Calculated properties

r2SCAN+U run on CrUO4 [Pbcn] finished: volume = 12.2 Å³/atom [experiment: volume = 12.09 Å³/atom (diffraction)]
r2SCAN+rVV10 run on C11H8Cl2N2OZn [C2/c] finished: mean Bader charge (N) = -1.35 e, mean Bader charge (H) = 0.11 e, mean Bader charge (Zn) = 1.19 e, mean Bader charge (C) = 0.29 e, mean Bader charge (O) = -1.16 e, mean Bader charge (Cl) = -0.69 e
r2SCAN meta-GGA run on SrCa2S3 [Immm] finished: elastic constant (C44) = 32.1 GPa, elastic constant (C55) = 53.0 GPa, elastic constant (C66) = 32.4 GPa
r2SCAN meta-GGA run on Ta3WMo [C2/m] finished: bulk modulus = 236 GPa
DFT (PBEsol) run on ordered Ta0.5Nb0.5Ir3 [P-6m2] finished: volume = 14.6 Å³/atom
r2SCAN+U run on Ag2CuFeF7 [C2/c] finished: shear modulus = 22.5 GPa, Young's modulus = 61.1 GPa, Poisson ratio = 0.36, density = 5.29 g/cm³, hydrostatic bulk modulus = 68.6 GPa, universal anisotropy index = 0.57
DFT (PBEsol) run on Hf2ZnGa5 [Cmmm] finished: volume = 16.5 Å³/atom
DFT-LDA run on Sr2TiRuO6 [I4/m], pressure: 20 GPa finished: magnetic moment = 0.05 μB/atom
PBEsol+U run on LiAlS2 [R-3m] (remark: doubtful) finished: hole mass (harmonic mean over directions) = 0.762 m_e
r2SCAN+U+rVV10 run on Cu2CoSbO5 [C2/m] finished: formation energy = -1.12 eV/atom
r2SCAN meta-GGA run on MgSnO2(OH)2 [P4_2/m] finished: density = 3.88 g/cm³, cohesive energy = 4.45 eV/atom
r2SCAN meta-GGA run on LaY2TaO7 [Cmcm], (011) surface, ending in O over 2 O finished: surface energy = 0.95 J/m2
r2SCAN+rVV10 and r2SCAN run on Ca6Se5S [C2/m] finished: hole Frohlich coupling = 1.67, hole polaron binding = 60 meV, hole polaron mass = 1.0 m_e, mean longitudinal polar phonon = 35 meV
r2SCAN+U run on Ca3Cr2Si3O12 [Ia-3d] finished: field gradient Vzz (Ca) = -3.46 ×10²¹ V/m², field gradient's asymmetry (Ca) = 0.24, quadrupole coupling size (Ca) = 3.41 MHz, highest NQR line (Ca) = 0.727 MHz, field gradient Vzz (Cr) = 0.95 ×10²¹ V/m², field gradient's asymmetry (Cr) = 0.00
r2SCAN meta-GGA run on lithium tellurate [P4_122] finished: largest shear thickness coupling k2 = 0.1 %, largest clamped film e31f = 0.09 C/m², largest harvesting figure = 0.12 GPa
DFT-LDA run on SbNbO4 [I4_1/a] (remark: doubtful: it includes the strain energy of another functional's geometry) finished: formation energy = -2.37 eV/atom
r2SCAN+rVV10 run on YbOBr [P4/nmm] finished: sizes of spin moments (with spin-orbit coupling, Yb) = 0.83 μB, net spin moment (with spin-orbit coupling) = 0.91 μB per formula unit
r2SCAN meta-GGA run on LaMg9Pd2 [I41/amd] finished: states at the Fermi level per eV per atom of its element (La 5d) = 1.80, states at the Fermi level per eV per atom of its element (La 4f) = 0.14, states at the Fermi level per eV per atom of its element (Pd 4d) = 0.17
r2SCAN+rVV10 run on Cs2OsBr5Cl [I4mm] finished: energy above hull = 1 meV/atom, cohesive energy = 3.30 eV/atom, density = 5.06 g/cm³, formation energy with spin-orbit coupling = -1.205 eV/atom
r2SCAN meta-GGA run on PtAsP [P2_13] finished: calculated least direct gap = 1.45 eV, calculated band gap with spin-orbit coupling = 0.79 eV
r2SCAN+U+rVV10 run on Mn5TiO12 [C2/m] (remark: without LO-TO splitting) finished: highest zone-center phonon = 654 cm-1
r2SCAN with spin–orbit coupling run on TiRhSn [Cm] finished: valence spin splitting = 11 meV, valence spin splitting coefficient α = 0.19 eV Å, conduction spin splitting = 28 meV
r2SCAN and HSE06 run on Gd2ZnTiO6 [P2_1/c] finished: static dielectric constant = 31.3
r2SCAN meta-GGA run on ordered Hf2.5Zr1.5N [C2/m] finished: volume = 18.8 Å³/atom